Calculated properties

At the HSE06 level, Ga4SnSb2Te (I-4) shows a calculated electronic band gap of 0.58 eV.

At the PBEsol level, tetragonal GeP (I4mm) shows a V/N of 17.6 Å³ per atom. In experiments on GeP (C2/m), the volume is 20.75 Å³/atom (90 K, diffraction).

At the r²SCAN+rVV10 level, monolayer MoSe2 on Au(100) shows an unrelaxed work of separation W_sep of 0.788 J m⁻², a height of the monolayer above the substrate surface of 2.726 Å, a WF of the contact of 5.205 eV and a vacuum level (VL) shift due to the added sheet of -0.644 eV.

According to PET-OMAD-S (machine-learned potential), SiGe5 (P6_3mc) has an isotropic shear modulus μ (Hill approximation) of 43.87 GPa, a Hill Young's modulus E_H of 109.0 GPa, a C11 of 132.9 GPa, a C12 of 44.62 GPa, a C13 of 32.86 GPa and a C33 of 147.2 GPa.

At the r²SCAN+rVV10 level, the (010) surface of C8H40N4O16P4 (P21/c) (ending in H over H, CH (out of CH3), O (out of PO), H (out of H2N), O, HN (out of H2N), P (out of PO), 2 H (out of CH3), CHO and O) shows a change in distance of the outermost H atoms from the slab midplane on relaxation of -0.03 Å.

According to r²SCAN, Li2BaNpF8 (C2) has a net magnetization of 0.25 μB/atom.

According to HSE06, InZn (C2/m) has a DOS near E_F (about ±0.2 eV) of 0.313 states/eV per atom and a Fermi-surface average of v_F of 14.56 10⁵ m/s.

At the r²SCAN level, Ba3Er4O9 (R32) (remark: without LO-TO splitting) shows a top zone-centre optical mode of 686 cm⁻¹.

At the PBEsol level, NbZn3Pt4 (I4/mmm) shows a V/N of 14.7 Å³ per atom.

At the HSE06 level, SrPt2SnGe (P4/nmm) shows a calculated electronic band gap of 0.00 eV.

According to r²SCAN, YAsO3 (P2_1/c) has a K_0 of 110 GPa.

According to r²SCAN+rVV10 with HSE06 band edges, tetragonal ZrO2(001) with a tetragonal CoPt(001) overlayer, fit 2 (remark: this method failed a lab check: a barrier's change between two metals on one substrate) has an electron barrier height of 1.32 eV and a hole barrier height of 4.38 eV.